Formula; Symmetry; System; Method; Remark; Result; lab value
Cs6PoO6; R-3, no. 148; -; r2SCAN; -; E_form -1.32 eV/atom; -
FePd2Au; P4/mmm; -; r2SCAN; -; Fermi-level DOS including spin-orbit effects 0.42 per eV per atom; -
Ni3Co2Cu; P-3m1; -; r2SCAN; -; volume per atom 11.0 Å3/atom; -
hexagonal hafnium diboride; -; -; LDA; -; volume per atom 9.6 Å3/atom; volume = 9.90 Å³/atom (diffraction)
CuNb2S5O; P1, no. 1; +3% uniaxial strain along [010]; PBEsol; without LO-TO splitting; highest phonon wavenumber at q = 0 (without LO–TO splitting) 658 cm-1; -
K3Cr(PO4)2; C2/m, no. 12; -; r²SCAN+U; -; E_form -2.53 eV/atom; -
CaB2C2; I4/mcm, no. 140; (1 0 1)-oriented surface, B-terminated, with C beneath, from the bulk band edges; r2SCAN; -; CBM depth below vacuum 3.74 eV; -
ScMoRh6; P4/mmm; -; r2SCAN; -; "electric field gradient (EFG) V_zz at scandium nuclei 0.24 ×10²¹ V/m²; EFG asymmetry (Sc) 0.00; magnitude of the Sc quadrupole coupling constant 1.27 MHz; Sc NQR frequency ν_NQR (highest line) 0.273 MHz; electric field gradient (EFG) V_zz at molybdenum nuclei 0.14 ×10²¹ V/m²; EFG asymmetry (Mo) 0.00"; -
FeMn4Ge3; P4/mmm, no. 123; -; r2SCAN; doubtful; E_form 0.02 eV/atom; -
Sr6Pd5O15; C2; N on O's site, site 2b at 0 0.32 0.5; r²SCAN with HSE06 band edges; -; "unpaired electron number in the q = +1 state 0.00; unpaired electron number in the q = 0 state 1; unpaired electron number in the q = -1 state 0.00"; -
Y3Mg3Pd2Au; P-62m, no. 189; -; r2SCAN; -; "R(450 nm) 50 %; R(550 nm) 63 %; R(633 nm) 63 %; R(650 nm) 64 %"; -
NaBa4Sb3O12; Im-3m, no. 229; Na-on-Sb antisite (Na_Sb); r²SCAN with HSE06 band edges; -; "unpaired electron number in the q = +1 state 3; unpaired electron number in the q = 0 state 0.00; unpaired electron number in the q = -1 state 1; unpaired electron number in the q = -2 state 2; unpaired electron number in the q = -3 state 1; unpaired electron number in the q = -4 state 0.00"; -
C2H8Cl3CuN (dimethylammonium trichlorocuprate); P-1, no. 2; -; HSE06; -; theoretical bandgap 2.78 eV; -
ethylene glycol (C2H6O2); -; O vacancy (V_O), site 4a at 0.01 0.65 0.89; HSE06; -; "(2+/0) CTL above the VBM 1.53 eV; (2+/0) CTL below the CBM 5.91 eV"; -
TiNbGaAl; Pmmm, no. 47; -; r2SCAN; -; incompressibility 142 GPa; -
SiGe9; I-4m2, no. 119; -1.6% uniaxial strain along [110]; PET-OMAD-S (machine-learned potential); -; lowest optical-branch frequency at the BZ center (negative for an imaginary mode) 59.33 cm-1; -
CdHgZn3S3Te2; Cm; -; r2SCAN; -; E_form -0.63 eV/atom; -
Cd (0001) on NaF (110) (rock salt type); -; -; r²SCAN+rVV10 with HSE06 band edges; -; Schottky barrier to the conduction band 3.23 eV; -
Bi2ScInO6; R3; at 300 K; r2SCAN; -; "lattice heat conductivity 3.2 W/(m K); lattice thermal conductivity κ_pure of isotopically pure material 3.2 W/(m K); κ_ph with boundary scattering for 100 nm grains 2.3 W/(m K); thermal diffusivity of the lattice 1.3 mm²/s; C_V per unit volume 2.43 MJ/(m³ K); heat-capacity-weighted anharmonic linewidth (% of frequency) 4.5"; -
Li26AgBi9; P-62m; -; r²SCAN+rVV10; -; incompressibility 28 GPa; -
SiO2 (101) (I-42d) on top of MgMoN2 (0001) (P6_3/mmc); -; -; r²SCAN+rVV10; -; smallest cross-interface atomic separation 1.96 angstrom; -
C2H4O6P2Sn2; P21/c; -; r²SCAN+rVV10 shifted to the HSE06 gap; -; "refractive index in the long-wavelength limit 1.84; optical dielectric constant 3.39; n at 589 nm 1.88; static electronic birefringence 0.027; 589 nm birefringence 0.032; Abbe number V_d 31"; -
LaOBr/PtO2 vdW heterojunction; -; -; r²SCAN+rVV10 with HSE06 band edges; -; CBM of the top layer relative to the bottom layer 2.42 eV; -
SbRhF6; R-3, no. 148; -; HSE06+BSE; -; E_X (lowest bright state) 3.082 eV; -